Simulation summary

Q: What does DFT-PBEsol give for α-potassium bifluoride (KHF2) (space group #140)?
A: The lowest optical phonon at the zone centre (negative if imaginary) is 103.0 cm⁻¹, the mean linear thermal expansion coefficient at 300 K is 47.63 10⁻⁶/K, the thermal expansion coefficient across the c axis at 300 K is 41.90 10⁻⁶/K, the thermal expansion coefficient along the c axis at 300 K is 59.08 10⁻⁶/K, the mean Grüneisen parameter at 300 K is 1.892 and the heat capacity at constant pressure at 300 K is 75.68 J/(mol K).
Measurements on it find a heat capacity of 76.96 J/(mol K) (298.15 K, National Bureau of Standards evaluation of calorimetric data).

Task: estimate the PET-MAD, harmonic, on a structure that the potential relaxed and DFT didn't result for Pt$_{4}$Zn$_{3}$Al (space group #139).
Answer: ratio of the lowest phonon gap's upper edge to its lower (1 if there is no gap) by a learned potential 1.15, zero-point energy by a learned potential 27.2 meV per atom and vibrational entropy at 298 K by a learned potential 298.4 J/(mol K)

Q: What does DFT-PBEsol give for TaMo$_{3}$ (space group #225)?
A: The mean linear thermal expansion coefficient at 300 K is 4.928 10⁻⁶/K, the mean Grüneisen parameter at 300 K is 1.587, the heat capacity at constant pressure at 300 K is 94.84 J/(mol K) and the entropy at 298.15 K is 117.48 J/(mol K).

Task: estimate the PET-OMAD-S (machine-learned potential) result for frankdicksonite (barium fluoride) (BaF2).
Answer: lowest optical phonon at the zone centre (negative if imaginary) 174.5 cm⁻¹, mean linear thermal expansion coefficient at 300 K 20.80 10⁻⁶/K, mean Grüneisen parameter at 300 K 1.918, heat capacity at constant pressure at 300 K 72.60 J/(mol K) and entropy at 298.15 K 98.97 J/(mol K)
In the lab, it shows a Grüneisen parameter of 1.797 (fluorite, 298 K), a heat capacity of 72.2 J/(mol K) (298 K) and a standard entropy of 23.03 cal/(mol K) (298 K).

Q: What does DFT-PBEsol give for LaIr2 (space group Fd-3m)?
A: The lowest optical phonon at the zone centre (negative if imaginary) is 57.28 cm⁻¹, the mean linear thermal expansion coefficient at 300 K is 7.843 10⁻⁶/K, the mean Grüneisen parameter at 300 K is 2.090, the heat capacity at constant pressure at 300 K is 75.33 J/(mol K) and the entropy at 298.15 K is 128.91 J/(mol K).

Q: What does PBEsol, harmonic, at constant volume give for Li$_{2}$CdF$_{4}$ (space group #12)?
A: The harmonic heat capacity at 298 K by PBEsol is 148.4 J/(mol K).

Q: What does PET-OMAD, quasi-harmonic to first order, at constant pressure (on a structure that the potential relaxed and DFT didn't) give for ScZrGeAs (space group Cmcm)?
A: The heat capacity at constant pressure at 300 K by a learned potential is 94.8 J/(mol K).

Q: What does PBEsol, harmonic give for BaAl2Te4 (space group I422) (element: Ba)?
A: The ratio of the lowest phonon gap's upper edge to its lower (1 if there is no gap) by PBEsol is 1.79, the zero-point energy by PBEsol is 26.1 meV per atom, the vibrational entropy at 298 K by PBEsol is 295.4 J/(mol K), the mean frequency of Ba's vibrations by PBEsol is 74 cm⁻¹, the mean force constant of Ba by PBEsol is 50 N/m and the root-mean-square displacement of Ba along one axis at 0 K by PBEsol is 0.0444 Å.

Q: What does PET-OMAD-S (machine-learned potential) give for ScGaAlN$_{3}$ (space group #156)?
A: The entropy at 298.15 K is 94.92 J/(mol K).

Q: What does DFT-PBEsol give for ordered Zn$_{0.5}$Cd$_{0.5}$Se (space group #115)?
A: The mean linear thermal expansion coefficient at 300 K is 5.753 10⁻⁶/K, the mean Grüneisen parameter at 300 K is 0.639, the heat capacity at constant pressure at 300 K is 47.90 J/(mol K) and the entropy at 298.15 K is 79.38 J/(mol K).

Q: What does a learned potential, harmonic, on a structure that the potential relaxed and DFT didn't give for ordered K$_{1.5}$Na$_{1.5}$AlF$_{6}$ (space group #230)?
A: The ratio of the lowest phonon gap's upper edge to its lower (1 if there is no gap) by a learned potential is 1.08, the zero-point energy by a learned potential is 52.2 meV per atom and the vibrational entropy at 298 K by a learned potential is 246 J/(mol K).

Q: What does PBEsol, harmonic give for VCr$_{2}$B$_{2}$ (space group #136)?
A: The ratio of the lowest phonon gap's upper edge to its lower (1 if there is no gap) by PBEsol is 1.44, the zero-point energy by PBEsol is 77.4 meV per atom and the vibrational entropy at 298 K by PBEsol is 71.0 J/(mol K).